Calculated properties

| Compound | Space group | System | Method | Remark | Result | observed |
|---|---|---|---|---|---|---|
| rhombohedral BaTiO3 | - | - | r2SCAN, for one domain at 0 K | - | magnitude of d33 along [001] 12.8 pC/N | - |
| TiSi3C4 | P-4m2 | -2% biaxial strain in the (001) plane | PBEsol | - | bulk modulus B0 225 GPa | - |
| Ti2IrCuSn2 | I-42d | (111) surface | r2SCAN | may be polar | E_surf 1.8 J/m² | - |
| TiRuAgAl | I-4m2 | - | PET-OMat-S (machine-learned potential) | - | softest optical mode frequency at q = 0 (negative if unstable) 96.86 cm-1 | - |
| RuIrAgMo | P3m1 | - | PBEsol | - | softest optical mode frequency at q = 0 (negative if unstable) 66.85 cm-1; basal-plane ρe-ph at 300 K 12.19 μΩ cm; c-axis electron-phonon resistivity at 300 K 27.37 μΩ cm; e-ph coupling constant 0.496; electron mean free path at 300 K 5.897 nm | - |
| Pd3Lu | Pm-3m | - | PBEsol | without LO-TO splitting | highest phonon wavenumber at q = 0 (without LO–TO splitting) 183 cm-1 | - |
| IrPSe | Pca2_1 | - | HSE06 | - | theoretical smallest direct gap 2.84 eV | - |
| HfTiB4 | Pmmm | - | PET-OMAD-S (machine-learned potential) | - | average volume per atom 9 Å^3/atom | - |
| Zr3O | Cmc21 | - | r2SCAN | - | ΔHf -1.5 eV/atom | - |
| WC-type NbN | - | - | AM05 | - | softest optical mode frequency at q = 0 (negative if unstable) 528.8 cm-1 | - |
| WO3 | Im-3 | - | PBE | doubtful | hole effective mass (harmonic mean over directions) 1.898 m_e | - |
| ZrPt | Cm | no spin | r2SCAN | - | average volume per atom 19 Å^3/atom | ZrPt (Pm-3m): volume 18.13 Å³/atom (diffraction) |
| W2IrPt | Pmm2 | - | PBE | - | density of states N(E) averaged over approximately EF ± 0.2 eV 0.501 states/eV per atom; Fermi-surface average of vF 5.263 10⁵ m/s | - |
| ZrCoSn | P-62m | - | r2SCAN | - | maximum on-site magnetic moment 1.33 Bohr magnetons; μ_0M_s 0.00 T; spin polarization ratio at the Fermi energy (absolute value) 0.0 %; E(lowest non-FM order) − E(FM) -90 meV per magnetic atom | - |
| BaCaTi2O6 | I4mm | - | r2SCAN | - | crystallographic density Dx 4.92 g/cm^3; crystal binding energy relative to isolated atoms 6.43 eV/atom | - |
| Zn2H4C(CO3)(OH)2 | Cmm2 | element: C | r2SCAN | - | average C 1s screening shift 2.04 eV | - |
| BaSnS3 | Pnma | - | HSE06 | - | theoretical bandgap 1.7 eV | - |
| B2 CoAl | - | at 6 GPa | PBEsol | - | theoretical bandgap 0.0 eV | CoAl (Pm-3m) at ambient pressure: band gap 0 eV (metallic, no gap) |
| HfPt3 | P6_3/mmc | - | r2SCAN | - | bulk modulus B0 250 GPa | - |
| SnS:Na (N_Na = 10^18.68 cm⁻³, T_growth = 340 °C, anion share = 1) | - | - | VASP (PBEsol with hybrid band edges) | - | log10 hole carrier concentration (cm-3) 18.78; thermodynamic supersaturation -0.294 eV | - |
| KNaCu5P3 | R3m | - | r2SCAN+rVV10 | - | crystallographic density Dx 4.62 g/cm^3; E_compound − E_competing phases 51 meV per atom; crystal binding energy relative to isolated atoms 3.59 eV/atom; DOS(EF) 0.38 per eV per atom | - |
| MgCdSe2 | P3m1 | - | PBEsol+D3(BJ) | - | average volume per atom 26 Å^3/atom | - |
| YAg | Pm-3m | - | PBEsol | - | average volume per atom 23 Å^3/atom | volume 23.52 Å³/atom (diffraction) |
| RbCaGaF6 | F-43m | - | PBE | - | average volume per atom 17 Å^3/atom | - |
| MgZrS2 | P4/mmm | - | r2SCAN | - | ΔHf -1.5 eV/atom | - |
| ScInN2 | P3m1 | - | PBE | - | theoretical direct gap Eg,dir 1.375 eV | - |
| Bi2Te3 | - | atomically thin sheet, two layers, turned 180°, Te over Te | PBE+D3(BJ) | - | theoretical bandgap 0.8 eV | - |
| AgCrSe2 | R3m | - | r2SCAN | - | crystallographic density Dx 6.23 g/cm^3; crystal binding energy relative to isolated atoms 3.43 eV/atom | - |
| Li7(CN2)3(N3) | P-1 | - | r2SCAN | - | crystallographic density Dx 1.64 g/cm^3; E_compound − E_competing phases 31 meV per atom; crystal binding energy relative to isolated atoms 4.67 eV/atom | - |
| Y3Au2HgIn3 | P-62m | - | r2SCAN | - | crystallographic density Dx 9.48 g/cm^3; crystal binding energy relative to isolated atoms 3.74 eV/atom; DOS(EF) 0.27 per eV per atom | - |
| PrZn3P3 | P63/mmc | - | r2SCAN | - | crystallographic density Dx 5.04 g/cm^3; E_compound − E_competing phases -19 meV per atom | - |
| GdPaPt2 | P2_1/m | - | r2SCAN | - | crystallographic density Dx 14.39 g/cm^3; E_compound − E_competing phases 16 meV per atom; crystal binding energy relative to isolated atoms 6.57 eV/atom; DOS(EF) 1.07 per eV per atom | - |